Computed values

With r2SCAN with spin–orbit coupling, we obtain for hole carriers in CaYCuTe$_3$ (space group No. 11) (remark: The undoped crystal's own electrons and holes change the coefficient by 10 μV/K or more up to 10¹⁸ per cm³ at 600 K and up to 10¹⁹ at 900 K, and the second set's often at heavier doping and lower temperature too. Those values, of which some even have their sign reversed, hang on the gap, and on giving electrons and holes the same relaxation time. r2SCAN usually makes a gap too narrow. HSE06 gives these bands a gap of 0.92 eV) a S (900 K, doping 1e+18 cm⁻³) of -59 μV/K, a S (900 K, doping 1e+19 cm⁻³) of 251 μV/K, a S (900 K, doping 1e+20 cm⁻³) of 238 μV/K and a S (900 K, doping 1e+21 cm⁻³) of 73 μV/K.

With r2SCAN+rVV10, we obtain for Ca3BiP (space group Pnma) a ΔE$_{hull}$ of 0.0 meV/atom, an energy of cohesion of 3.77 eV atom⁻¹, a mass density of 3.86 g/cc and a formation energy with SOC of -1.211 eV atom⁻¹.

With DFT (r2SCAN), we obtain for Ag$_3$Au$_3$Sn$_2$ (space group No. 12) a computed E$_{gap}$ with SO coupling of 0.00 eV.

Calculations on a P interstitial in Rh$_2$WO$_6$ (space group No. 136) with DFT (r2SCAN) yield a P binding energy (one added atom) of -3.05 eV, a relaxation volume Ω$_{rel}$ of an interstitial phosphorus atom of 23.9 Å^3 and a net cell magnetic moment change ΔM for one added P atom of 0.99 Bohr magnetons.

With SevenNet-l3i5 (machine-learned potential), we obtain for Mg$_7$FeO$_8$ (space group No. 123) a volume per atom of 10 Å³ per atom.

Calculations on La$_2$C$_2$Se (space group No. 15) with DFT (r2SCAN) yield a partial DOS of La 5d states at E$_F$ per eV and La atom of 0.36, a partial DOS of La 4f states at E$_F$ per eV and La atom of 0.081, a partial DOS of C 2p states at E$_F$ per eV and C atom of 0.20 and a partial DOS of Se 4p states at E$_F$ per eV and Se atom of 0.050.

Calculations on CoNi$_2$Se$_4$ (space group No. 12) (-0.5% biaxial strain in the (010) plane) with DFT (r2SCAN) yield a lattice constant a of 11.82 Å, a unit-cell edge length b of 3.587 Å, a length of lattice vector c of 6.088 Å, a mass density of 7.217 g/cc, a mean nearest-neighbour distance of 2.385 Å and a distance from cobalt to the closest atom in its first coordination shell of 2.402 Å.

Calculations on MgInSn$_3$ (space group No. 40) with DFT (r2SCAN) yield an elastic shear modulus of 11.5 GPa, a Young's modulus of 31.4 GPa, a Poisson coefficient of 0.37, a mass density of 5.69 g/cc, a bulk modulus (K) of 38.5 GPa and an elastic anisotropy (universal index) of 1.4.

With hybrid DFT (HSE06), we obtain for C substituting for Ga in a-InGaZnO$_4$ (mean over sites) (remark: this method missed its lab check; a learned potential made the glass; only 2 of 6 sites gave a value) an ε$_{vert}$(-1→0) − E$_{VBM}$ of 0.68 eV and a -1 → 0 charge transition level below the conduction band bottom, atoms fixed in the relaxed structure of charge state -1 of 2.06 eV.

Calculations on C15H12Br2O3 (space group P-1) with r2SCAN+rVV10 yield a heat of formation of -0.1 eV atom⁻¹.

With DFT (r2SCAN), we obtain for Y$_2$Ni$_3$Al$_5$ (space group No. 36) a partial DOS of Y 4d states at E$_F$ per eV and Y atom of 0.61, a partial DOS of Ni 3d states at E$_F$ per eV and Ni atom of 0.36 and a partial DOS of Al 3p states at E$_F$ per eV and Al atom of 0.33.

With DFT (r2SCAN), we obtain for MgAu$_5$In$_2$ (space group No. 139) an imaginary part of the interband dielectric function at 0.5 eV of 102, an imaginary part of the interband dielectric function at 0.75 eV of 56, an imaginary part of the interband dielectric function at 1 eV of 39, an imaginary part of the interband dielectric function at 1.25 eV of 28, an imaginary part of the interband dielectric function at 1.5 eV of 25 and an imaginary part of the interband dielectric function at 2 eV of 17.

With r2SCAN+rVV10, we obtain for HgCd2Se2S (space group Cmc21) an a-axis lattice thermal conductivity at 300 K (r2SCAN, phonon BTE) of 0.93 W m⁻¹ K⁻¹, a lattice thermal cond. κ$_{latt}$ ∥ b (T = 300 K, r2SCAN, Boltzmann eq.) of 0.83 W m⁻¹ K⁻¹, a phonon thermal conductivity along the c axis at 300 K from r2SCAN Boltzmann transport calculations of 1.07 W m⁻¹ K⁻¹, a Λ$_{50}$ at 300 K (phonon BTE, r2SCAN) of 16.8 nm, a Tr(κ$_L$)/3 of the isotopically pure material at 300 K (BTE, r2SCAN functional) of 0.95 W m⁻¹ K⁻¹ and a τ$_{4ph}$⁻¹/τ$_{tot}$⁻¹ for heat-carrying modes (r2SCAN-BTE, T = 300 K) of 37.0 %.

Calculations on CaZnO2 (space group P4/mmm) with DFT (r2SCAN) yield a mass density of 4.663 g/cc, a mean nearest-neighbour distance of 2.111 Å, a lattice constant a of 3.948 Å, a length of lattice vector c of 3.141 Å and a mean distance between the zinc site and the 4 closest atoms of 1.974 Å.

With DFT (r2SCAN), we obtain for LiAlGe (space group No. 216) (at 300 K) a phonon thermal conductivity (κ$_{ph}$) of 18 W m⁻¹ K⁻¹, a phonon thermal conductivity of the isotopically pure crystal of 19 W m⁻¹ K⁻¹, a lattice thermal conductivity at a crystallite size of 100 nm of 8.9 W m⁻¹ K⁻¹, a lattice contribution to the thermal diffusivity of 8.9 mm²/s, a volumetric heat capacity at constant volume of 2.04 MJ/(m³ K) and an anharmonic linewidth/frequency (heat-capacity-weighted, %) of 0.87.

With DFT (r2SCAN), we obtain for W in place of Ti at the interface of C49-TiSi2(010) on Si(001) (1.69×10¹⁴ per cm²) (remark: an idealized interface; this method failed its lab check) an n-type SBH of 0.39 eV and a p-type SBH of 0.39 eV.

With DFT (r2SCAN), we obtain for Nb$_2$PdAu (space group No. 65) a heat of formation of -0.2 eV atom⁻¹.

With r2SCAN+U, we obtain for MnInCl$_2$F (space group No. 123) a zz component of the F electric-field-gradient tensor in its principal axis system of 8.87 ×10²¹ V/m² and a (V$_{xx}$ − V$_{yy}$)/V$_{zz}$ at the F site of 0.00.

Calculations on MnRhAgSn (space group No. 216) with MS1 yield a volume per atom of 16 Å³ per atom.

Calculations on LaAgZn2Al (space group Imm2) with DFT (r2SCAN) yield a density of states at the Fermi level of 0.54 per eV per atom.

Calculations on Sc$_4$C$_3$(110) [I-43d] on a BaTiO$_3$(11-20) [R3m] substrate with r2SCAN+rVV10 yield a work per unit area to separate the interface into two free surfaces of 2.05 J m⁻², a minimum atom–atom distance between film and substrate of 1.99 Å and an interface dipole Δ of -1.14 eV.

With hybrid DFT (HSE06), we obtain for MoPt$_2$ (space group No. 71) (-1.6% biaxial strain in the (100) plane) a min. optical phonon freq. at Γ (imag. as negative) of 118.6 1/cm.

Calculations on Zn$_3$In$_2$Se$_6$ (space group No. 146) (at 600 K) with r2SCAN+rVV10 yield a κ$_L$ along a of 2.0 W m⁻¹ K⁻¹, a phonon thermal conductivity along b of 2.0 W m⁻¹ K⁻¹ and a κ$_{ph}$ ∥ c of 2.0 W m⁻¹ K⁻¹.

Calculations on EuTiO3 (space group Pm-3m) with optB86b-vdW yield an elastic stiffness c33 of 354 GPa, an elastic stiffness c44 of 96.1 GPa and an elastic stiffness c66 of 96.1 GPa. Experimentally, it has a C44 of 116.3 GPa (cubic perovskite, single crystal, 288 K, resonant ultrasound spectroscopy).

Calculations on SrPd (space group No. 63) with DFT (r2SCAN) yield a F$_{vib}$(50 K) of 16 meV/atom, a F$_{vib}$(100 K) of 9 meV/atom, a F$_{vib}$(200 K) of -22 meV/atom, a F$_{vib}$(298 K) of -64 meV/atom, a F$_{vib}$(600 K) of -239 meV/atom and a F$_{vib}$(1000 K) of -531 meV/atom.

Calculations on KTbGeS$_4$ (space group No. 4) with r2SCAN and r2SCAN+rVV10 (remark: signs depend on the cell's orientation) yield an electronic contribution to the electro-optic coefficient r22 of -1.71 pm/V, an electronic contribution to the electro-optic coefficient r32 of 0.68 pm/V, an electronic contribution to the electro-optic coefficient r52 of -0.08 pm/V, an electronic contribution to the electro-optic coefficient r43 of 0.54 pm/V, an electronic contribution to the electro-optic coefficient r12 of 0.31 pm/V and an electronic contribution to the electro-optic coefficient r61 of 0.33 pm/V.

With r2SCAN+rVV10, we obtain for Cs$_2$SnS$_3$ (space group No. 12) (at 300 K) a median mean free path of heat carriers of 6.8 nm, a median group velocity of heat-carrying phonons of 1.6 km s⁻¹ and a median lifetime of heat-carrying phonons of 4.0 ps.

Calculations on CuPt-ordered In2SbAs (space group R3m) with r2SCAN+rVV10 yield a shortest In–As bond length of 2.63 Å and a shortest In–Sb bond length of 2.77 Å.

With DFT (r2SCAN), we obtain for R-Nb$_2$O$_5$ an electron effective mass m* of 0.67 m_e. When Nb2O5 (phase not stated) is measured, the electron mass is 3 m_e (density-of-states).

With DFT (r2SCAN), we obtain for CuAl (space group No. 187) a shortest Cu–Al bond length of 2.57 Å.

Calculations on Cd3Ga2Te6 (space group C2) with hybrid DFT (HSE06) yield a computed energy band gap of 1.5 eV.

With DFT (r2SCAN), we obtain for Y3MgNi8 (space group R3m) an average Bader volume of Y of 14.4 Å^3, an average Bader volume of Mg of 6.1 Å^3 and an average Bader volume of Ni of 15.6 Å^3.